Calculated properties

Q: What does r²SCAN give for iridium phosphide (IrP2) (space group P2_1/c, No. 14)?
A: The r2SCAN E_g w/o SOC is 0.74 eV.
When it is measured, the optical gap is 1.0 eV (arsenopyrite, powder, 295 K, approximate, diffuse reflectance).

Task: estimate the r²SCAN result for barium niobium nitride (Ba2NbN3) (space group Cmce, No. 64).
Answer: r2SCAN E_g w/o SOC 2.29 eV

Task: estimate the r²SCAN result for potassium scandium zirconium selenide (K2Sc2ZrSe6) (space group C2/m, No. 12).
Answer: r2SCAN E_g w/o SOC 1.39 eV

Task: estimate the r²SCAN result for francium thallium sulfide (FrTlS4) (space group P1, No. 1).
Answer: r2SCAN E_g w/o SOC 1.63 eV

Task: estimate the r²SCAN result for hafnium nickel ruthenium antimonide (Hf2NiRuSb2) (space group I-42d, No. 122).
Answer: r2SCAN E_g w/o SOC 0.58 eV

Task: estimate the r²SCAN result for I-WCu2S4.
Answer: r2SCAN E_g w/o SOC 1.63 eV
Experimentally, WCu2S4 (I-42m) has an optical gap of 2.1 eV (roughly, at an unstated temperature, by diffuse reflectance, on a powder).

Q: What does r²SCAN give for C14H13N3O8 (space group P-1)?
A: The r2SCAN E_g w/o SOC is 1.66 eV.

Task: estimate the r²SCAN result for Ga2SeS2 (space group Cc, No. 9).
Answer: r2SCAN E_g w/o SOC 2.22 eV

Q: What does r²SCAN give for barium lutetium gold oxide (Ba2LuAuO6) (space group Fm-3m, No. 225)?
A: The r2SCAN E_g w/o SOC is 1.90 eV.

Task: estimate the r²SCAN result for Na2Sb4O7 (space group C2/c, No. 15).
Answer: r2SCAN E_g w/o SOC 3.36 eV

Task: estimate the r²SCAN result for C10H7Cl2NO (space group P-1, No. 2).
Answer: r2SCAN E_g w/o SOC 2.60 eV

Q: What does r²SCAN give for RhSbO4 (space group Pnc2, No. 30)?
A: The r2SCAN E_g w/o SOC is 1.03 eV.